| Crystal | Space group | Case | Theory | Remark | Result | measured |
|---|---|---|---|---|---|---|
| TlAgInBr5 | C2/c | - | r2SCAN+rVV10 | - | atomic volume 33 Å³ per atom | - |
| P-3m1 CaMg2Bi2(10-11) on I41/a BaWO4(101), fit 2 | - | - | r2SCAN+rVV10 with HSE06 band edges | - | valence band step from BaWO4 to CaMg2Bi2 5.56 eV; conduction band step from BaWO4 to CaMg2Bi2 -0.0886 eV | - |
| Bi2O5Sr2 | P2_1/m | - | DFT-r2SCAN | - | energy above the convex hull 0.0 meV/atom; cohesion energy 4.61 eV per atom; D_calc 6.55 g/cm³; ΔEf with SOC -2.054 eV per atom | Bi2O5Sr2 (phase not stated): density = 6.628 g/cm³ (from XRD lattice parameters) |
| As2Cd | P-3m1 | - | r2SCAN+rVV10 | - | total magnetic moment per atom 0.0 μB per atom | - |
| Na4SeO5 | I4 | - | DFT-r2SCAN | - | formation energy per atom -1.5 eV per atom | - |
| Cl6CoInK | C2 | - | r2SCAN+U+rVV10 | - | b-axis hole mass mh,b 5.7 m_e; mh* (2° from a) 14 m_e | - |
| I4SeTl6 | P4/mnc | - | HSE06+D3 | - | atomic volume 35 Å³ per atom | volume = 37.04 Å³/atom (diffraction) |
| Ga2Yb | P6_3/mmc | - | DFT-r2SCAN | - | square root of the per-axis mean-square displacement (MSD) of Yb at 0 K 0.035 Å; square root of the per-axis mean-square displacement (MSD) of Ga at 0 K 0.044 Å | - |
| MnO5Sr2Y | Cmc2_1 | - | r2SCAN+U | - | mean-field critical temperature 105 K; Curie–Weiss temperature -92 K; spin wave (SW) bandwidth WSW 14 meV; fastest spin-wave speed 6.9 km s⁻¹ | - |
| AlAu2Zr3 | P4/mmm | - | DFT-r2SCAN | - | L* value 79; a* value 1; CIE b* 11; colour coordinate C* (CIELAB) 11 | - |
| CrTi | P2_1/m | - | DFT-r2SCAN | - | Ti 3d electron count per atom (filled states) 2.9; titanium 3d band centre (filled states only, Fermi level at zero) -1.61 eV; Cr 3d electron count per atom (filled states) 5.1; chromium 3d band centre (filled states only, Fermi level at zero) -1.95 eV | - |
| BiInTe2 | R3m | - | HSE06 with spin–orbit coupling | - | ratio of electrical conductivity to relaxation time at room temperature without doping 6.7 ×10¹⁸ per Ω m s; ratio of electrical conductivity to relaxation time at 600 K without doping 11 ×10¹⁸ per Ω m s; ratio of electrical conductivity to relaxation time at 900 K without doping 19 ×10¹⁸ per Ω m s | - |
| Pd3SrY2 | P4/mmm | - | DFT-r2SCAN | - | shortest Y–Pd bond length 2.93 Å; shortest Sr–Pd bond length 3.33 Å | - |
| Sb2SnTe4(10-14) surface | R-3m | Te termination above Sb | r2SCAN+rVV10 | - | specific surface energy 0.4 J/m² | - |
| N2SrTi | P4/nmm | Eu_Sr defect | r2SCAN with HSE06 band edges | - | ZPL position for hole capture by a center of charge 0 1.21 eV; Franck–Condon relaxation energy on hole trapping by the 0 charge state 0.28 eV; free-to-bound emission peak (radiative hole capture, initial q = 0) 0.92 eV | - |
| O6Sr3W | R-3 | temp. 300 K | DFT-r2SCAN | - | 50% thermal conductivity accumulation frequency 46 cm⁻¹; 90% thermal conductivity accumulation frequency 104 cm⁻¹ | - |
| F6ScTl3 | Fm-3m | - | DFT-r2SCAN | - | shortest Sc–F bond length 2.01 Å; shortest Tl–F bond length 2.60 Å | - |
| Sr2Ag3Zn2 | C2/m | - | DFT-r2SCAN | - | 46 component of the elastic stiffness tensor in Voigt notation 3.9 GPa | - |
| SrBiGaO5 | C2/c | - | r2SCAN with spin–orbit coupling | - | ratio of electrical conductivity to relaxation time along the highest-conductivity axis at 900 K without doping 0.00051 ×10¹⁸ per Ω m s; undoped σ/τ along the second-best conducting axis at 900 K 0.00049 ×10¹⁸ per Ω m s; electrical conductivity divided by relaxation time (undoped, third-best conducting axis, 900 K) 0.00045 ×10¹⁸ per Ω m s | - |
| Se4Zr3 | Cmmm | - | r2SCAN, for the best-conducting or the mean polarisation | above a zero of ε1 at 2.24 eV that is too damped to count | lowest plasmon energy ħω_p (highest-conductivity or averaged polarization) 19.43 eV | - |
| HgTe | P3221 | -2% biaxial strain in the (11-20) plane | DFT-HSE06 | - | computed direct band gap 1.245 eV; energy difference ΔE with respect to the unstrained lattice 3.360 meV/atom; average in-plane normal stress (+ tensile, − compressive) -0.781 GPa | unstrained HgTe (zincblende, F-43m): band gap = 0.0 eV (298 K, zero-gap, direct) |
| Ba3BiP | Pnma | - | r2SCAN+rVV10 shifted to the HSE06 gap | - | long-wavelength index of refraction 2.85; ε_inf 8.13; real refractive index (589 nm) 3.93; long-wavelength refractive-index anisotropy 0.103; birefringence value (Δn) at λ = 589 nm 0.298; energy at which direct absorption first reaches 1 per micrometre 1.45 eV | - |
| Co6P6Ti2Zr | Fmmm | - | optPBE-vdW | doubtful: it includes the strain energy of another functional's geometry | formation energy referenced to the I4/mmm phases of ZrCo2P2 and TiCo2P2 3.670 meV/atom | - |
| B36CCa3Si9 | R3m | - | DFT-r2SCAN | - | formation energy per atom -0.3 eV per atom | - |
| HfTiIr6 | P4/mmm | - | DFT-r2SCAN | - | shear modulus 174 GPa; modulus of elasticity 440 GPa; lateral contraction ratio ν 0.26; D_calc 19.3 g/cm³; modulus of hydrostatic compression 309 GPa; universal anisotropy index A^U 0.62 | - |
| orthorhombic MnNiSi | - | elements: metals | DFT-r2SCAN | - | E_form of the lowest-energy stoichiometric antisite pair 1.47 eV | - |
| Zr3MoW2Si3 | Amm2 | - | PET-OMat-S (machine-learned potential) | - | lowest zone-center optical phonon frequency (negative if imaginary) 118.0 cm⁻¹ | - |
| BeCsScTe3 | Cmcm | - | r2SCAN+rVV10 | - | computed SOC-corrected minimum direct gap 1.01 eV | - |
| Ag2CdSiSeS3 | Cm | - | DFT-HSE06 | - | computed bandgap 1.9 eV | - |
| HfZrPdAg | P4mm | - | DFT-r2SCAN | - | Vzz(Ag) -4.36 ×10²¹ V/m²; EFG asymmetry (Ag) 0.00 | - |
| C10H19N2O4P | P2_1 | - | r2SCAN+rVV10 | - | C 2p electron count per atom (filled states) 2.8; carbon 2p band centre (filled states only, valence band top at zero) -4.28 eV; H 1s electron count per atom (filled states) 0.7; hydrogen 1s band centre (filled states only, valence band top at zero) -4.73 eV; P 3p electron count per atom (filled states) 1.8; phosphorus 3p band centre (filled states only, valence band top at zero) -6.39 eV | - |
| Ag(111)/Nb2C(01−12) (anti-CdI2 structure) interface | - | - | r2SCAN+rVV10 | - | reversible work per unit area to separate the interface into two free surfaces 2.41 J/m²; adhesion work (no more than twice the surface energy of the metal) 2.41 J/m²; contact angle 18.3 degrees; equilibrium interface separation deq 2.01 Å | - |